Simulation summary

MgCr2Al10 (Cmcm) was studied in DFT (r2SCAN), where its field gradient Vzz (Mg) equals 0.06 ×10²¹ V/m², its field gradient's asymmetry (Mg) equals 0.47, its quadrupole coupling size (Mg) equals 0.268 MHz, its highest NQR line (Mg) equals 0.077 MHz, its field gradient Vzz (Cr) equals 1.91 ×10²¹ V/m² and its field gradient's asymmetry (Cr) equals 0.16.
Within DFT (r2SCAN), half-Heusler ZrCoAs is found to have an electron density of states mass of 6.2 m_e, an effective density of conduction states at 300 K of 3.9e+20 per cm³, a distance to the next conduction band of 0.85 eV, a hole mass of 1.3 m_e, a hole density of states mass of 5.2 m_e and an effective density of valence states at 300 K of 3e+20 per cm³.
ZrSn2S5Se (Cm) was studied in TASK (remark: doubtful), where its hole mass (harmonic mean over directions) equals 0.462 m_e.
Within DFT (r2SCAN), GaAl3N4 (Cm) is found to have a band gap at 300 K in r2SCAN of 3.64 eV. Measurements on Al0.75Ga0.25N (alloy, wurtzite, P63mc) find a band gap of 5.25 eV (film, 300 K, deep-UV photoluminescence).
orthorhombic Ag3 At2 Cl1 (No. 44) was studied in r2SCAN+rVV10, where its electron density of states mass equals 0.14 m_e, its effective density of conduction states at 300 K equals 1.3e+18 per cm³, its distance to the next conduction band equals 2.30 eV, its hole mass equals 0.60 m_e, its hole density of states mass equals 0.79 m_e and its effective density of valence states at 300 K equals 1.7e+19 per cm³.
monoclinic As1 S2 Sb3 Y6 (No. 12) was studied in r2SCAN+rVV10, where its band centre from the Fermi level (filled shells, As 4s) equals -11.47 eV, its electrons per atom (filled shells, As 4p) equals 4.0, its band centre from the Fermi level (filled shells, As 4p) equals -3.34 eV, its electrons per atom (filled shells, S 3p) equals 4.7 and its band centre from the Fermi level (filled shells, S 3p) equals -5.17 eV.
Within DFT (r2SCAN), MgZn4Bi (F-43m) is found to have a permittivity at 633 nm (ε1) of -36 and a permittivity at 633 nm (ε2) of 26.
Ge3SiO8 (P-4) was studied in DFT (r2SCAN), where its net magnetic moment equals 0.0 μB per atom.
monoclinic S3 Se2 Te1 Y6 (No. 12) was studied in DFT (r2SCAN), where its resistivity times mean free path along worst axis equals 65.3 ×10⁻¹⁶ Ω m².
rhombohedral Au1 Fe1 (No. 166) was studied in DFT (PBEsol), where its formation energy equals 0.3 eV per atom.
hexagonal B1 Cu2 Ir3 Mg3 (No. 189) was studied in DFT (r2SCAN), where its field gradient Vzz (Mg) equals -0.23 ×10²¹ V/m², its quadrupole coupling size (Mg) equals 1.11 MHz, its highest NQR line (Mg) equals 0.325 MHz, its field gradient Vzz (Cu) equals 4.50 ×10²¹ V/m² and its field gradient's asymmetry (Cu) equals 0.00.
Within r2SCAN+rVV10, monoclinic C₁₀H₁₂F₈ (No. 14) is found to have an energy above hull of 176 meV/atom, a cohesive energy of 4.50 eV/atom and a density of 1.86 g/cm³.